Computed values

| crystal | space group | case | theory | result | experiment |
|---|---|---|---|---|---|
| barium cobalt arsenate | R3̄, no. 148 | - | HSE06 | computed smallest direct band-gap energy Eg,dir 4.20 eV | - |
| beta-trisilicon tetranitride | - | under uniaxial strain of -0.8% in the [0001] direction | PBEsol | atomic volume 10.4 A^3/atom | unstrained Si3N4 (P63/m): volume 10.39 Å³/atom (150 K, diffraction) |
| NaBa₂TcN₄ | Pmmn, no. 59 | - | HSE06 | computed smallest direct band-gap energy Eg,dir 2.32 eV; computed Eg^SOC 2.25 eV | - |
| CsLaSn₂Br₈ | P1̄, no. 2 | - | r²SCAN+rVV10 | VBM-referenced center of mass of the occupied Sn 5s partial DOS -4.66 eV; number of electrons in occupied 5p states per Sn atom 1.5; number of electrons in occupied 4p states per Br atom 5.4; VBM-referenced center of mass of the occupied Br 4p partial DOS -1.75 eV | - |
| Mn₃Co₂RhAs₃ | Amm2, no. 38 | - | r2SCAN | number of electrons in occupied 4s states per As atom 1.6; mean energy of the filled arsenic 4s states measured from the Fermi level -12.70 eV; number of electrons in occupied 4p states per As atom 3.9; mean energy of the filled arsenic 4p states measured from the Fermi level -5.04 eV | - |
| MgFe₆Ge₆ | P6/mmm, no. 191 | - | r2SCAN | absorptive part ε2 of the interband dielectric function averaged from 800 to 2500 nm 41 | - |
| Ag₄AuZn₂ | Pbam, no. 55 | - | r2SCAN | mean net atomic charge of Ag from Bader analysis -0.03 e; mean net atomic charge of Au from Bader analysis -0.57 e; mean net atomic charge of Zn from Bader analysis 0.35 e | - |
| Y₄PtZn₂Al (112̄0) surface | R3̄m, no. 166 | t_film = 7.5 Å | r²SCAN+SOC | vacuum work function 3.63 eV | - |